Simulation summary

Within r2SCAN meta-GGA, GaAs is found to have a V/N of 23 Å³ per atom. In experiments on it, the volume is 22.59 Å³/atom (diffraction).
Within r2SCAN meta-GGA, LaIrGa [I41md] is found to have an E_f of -0.8 eV per atom.
Within r2SCAN meta-GGA, Na2AuSbS4 [I-42m] is found to have a net magnetic moment μ of 0.0 μ_B/atom.
Within DFT (PBEsol), bcc K (at 6 GPa) is found to have a C44 of 6.32 GPa, a Hill-averaged Poisson ratio of 0.426, a polycrystalline longitudinal sound velocity of 3.987 km s⁻¹, a transverse acoustic velocity vT in polycrystalline form of 1.428 km s⁻¹ and a ΘD (elastic) of 140.9 K. When K (Im-3m) at ambient pressure is measured, the Poisson's ratio is 0.381 (Voigt-Reuss-Hill average of measured elastic constants), the longitudinal speed of sound is 2.47 km/s (293 K), the transverse speed of sound is 1.22 km/s (293 K) and the Debye temperature is 90.6 K (calorimetric, value at 0 K, from heat capacity). When K (cubic, Im-3m) at ambient pressure is measured, the C44 is 1.9 GPa (single crystal, 298 K, adiabatic).